* CrPuB2O6 (R-3): HSE theoretical band gap 3.15 eV
* VTaSi2As2 (P4mm), +2.4% biaxial strain in the (110) plane: HSE theoretical band gap 0.00 eV
* Ba4SbPCl2 (P2/m): HSE theoretical band gap 1.34 eV
* Sr2RhPtN (P4/mmm): HSE theoretical band gap 0.00 eV
* C4H12Br4FeAs (F-43m): HSE06+D3 theoretical band gap 3.23 eV
* SnCsI2Br (Pmmm), started as P21/m: HSE06@PBE theoretical band gap 2.05 eV; vs experiment: SnCsI2Br (phase not stated): optical gap 1.37 eV (Tauc plot)
* Ca2NiPtO6 (calcium nickel platinum oxide) (P21/c): HSE theoretical band gap 0.00 eV
* NaGaO2 (sodium gallate) (I-42d): MS1 theoretical band gap 3.27 eV
* NaPd2S3 (sodium palladium sulfide) (P-3m1): HSE theoretical band gap 1.39 eV
* intermetallic Ta4Ti3VFe4 (P2/m): PBEsol+SOC theoretical band gap 0.00 eV
* InOF (indium oxyfluoride) (P21/c): DD-RSH-CAM+SOC theoretical band gap 4.31 eV
* NaCl (sodium chloride), on the r2SCAN structure: G0W0 from PBE theoretical band gap 8.19 eV; vs experiment: band gap 8.5 eV (NaCl type)
* NbRuO4 (niobium ruthenium oxide) (Cmmm), on the lattice of NbGeO4: r²SCAN theoretical band gap 0.00 eV
* intermetallic Nb4VCrMn6 (I4/mmm): HSE theoretical band gap 0.00 eV
* layered perovskite Sr2MoO4 (I4/mmm): r²SCAN theoretical band gap 0.00 eV; vs experiment: band gap 0 eV (a metal, no gap)
* K3Pd2H4 (potassium palladium hydride) (Cmcm): HSE theoretical band gap 0.00 eV
* Cs2LiAuCl6 (cesium lithium gold chloride) (I4/mmm): r2SCAN+rVV10 theoretical band gap 1.48 eV
* Mg2Mn3CrS8 (magnesium manganese chromium sulfide) (C2/m): HSE theoretical band gap 0.00 eV
* LaPdSn2Si (lanthanum palladium tin silicide) (I4mm): HSE theoretical band gap 0.00 eV
* BaIrZn2 (Cmcm): r²SCAN theoretical band gap 0.00 eV
* NaAgF2 (sodium silver fluoride) (P21/m), +1% uniaxial strain along [100]: GGA-PBEsol theoretical band gap 0.70 eV
* Cs3Pb2Br3Cl4 (Immm): HSE theoretical band gap 2.76 eV
* ZrTl2Cl4I2 (C2/m): HSE theoretical band gap 3.35 eV
* VGe2 (I4/mmm): mBEEF theoretical band gap 0.00 eV
* Ba5Sb4 (Cmce): HSE theoretical band gap 0.73 eV
* LiPbI3 (lithium lead iodide) (R-3): r²SCAN theoretical band gap 3.29 eV
* NaV5Br12 (sodium vanadium bromide) (P1): HSE theoretical band gap 1.34 eV
* intermetallic MgZnSn (F-43m): HSE theoretical band gap 0.00 eV
* Bi4V2O11 (bismuth vanadium oxide) (Cm): r²SCAN theoretical band gap 2.83 eV
* La3NBr6 (Pbca): HSE theoretical band gap 4.30 eV
* TiW2O8 (titanium tungsten oxide) (P-3m1): HSE06+D3 theoretical band gap 3.96 eV
* Zn3NCl2I (Pm): HSE theoretical band gap 2.52 eV